Calculated properties

- NaLuGeS4 in P21: r²SCAN volume 23.7 Å³ per atom
- AuCuSb in Pmm2, (010) surface, 10.5 Å film: r²SCAN (remark: doubtful: it includes the strain energy of another functional's geometry) surface formation energy 0.62 J/m2
- Cs2KCl3 in Cmcm: r2SCAN+rVV10 ρ$_{calc}$ 3.32 g/cm3, energy relative to competing phases 39 meV/atom, E$_{coh}$ 3.35 eV/atom
- orthorhombic Co$_{4}$NiZn in Amm2, No. 38: r²SCAN volume 11.1 Å³ per atom
- Cs3TaSnAs4 in C2/m: r²SCAN theoretical minimum vertical gap between the valence and conduction bands 0.75 eV
- cubic Cs$_{2}$TlInF$_{6}$ in Fm$\bar{3}$m, No. 225: HSE06 under pressure (with r2SCAN's cells and pressures) HSE06 minimum direct gap deformation potential dE_g^dir/d ln V 3.54 eV
- γ-LiBO$_{2}$, (001) biaxial strain, ε$_{∥}$ = +1.5%, ε$_{⊥}$ = 0: PET-OMAD-S (machine-learned potential) strain energy per atom 3.540 meV/atom, mean in-plane stress σ$_{∥}$ (positive = tensile) 5.109 GPa
- ZnSe, -1% (111) biaxial strain: RPBE volume 25.1 Å³ per atom [experimental value: unstrained ZnSe (F-43m): volume = 22.76 Å³/atom (diffraction)]
- BaSrTiO4 in I4mm: a calculation of effective masses (r2SCAN on HSE06's structure, without spin-orbit coupling) r2SCAN-calculated average m$_{h}$* 2.06 mₑ, conduction-band density of states effective mass 2.00 mₑ, lightest principal electron mass 0.47 mₑ, interband spacing to the next-higher band at the electron band edge 0.93 eV, valence-band DOS effective mass 6.40 mₑ, smallest principal effective mass of holes 1.51 mₑ
- trigonal LiMnTcBr$_{6}$ in P312, No. 149: r2SCAN+U+rVV10 theoretical minimum vertical gap between the valence and conduction bands 0.59 eV
- tetragonal LiMn$_{4}$As$_{3}$ in I$\bar{4}$m2, No. 119: r²SCAN ρ$_{calc}$ 4.59 g/cm3, E$_{coh}$ 3.38 eV/atom
- tetragonal Ar$_{3}$Rb$_{2}$K$_{4}$Te$_{3}$ in I4/mmm, No. 139: r²SCAN volume 37.7 Å³ per atom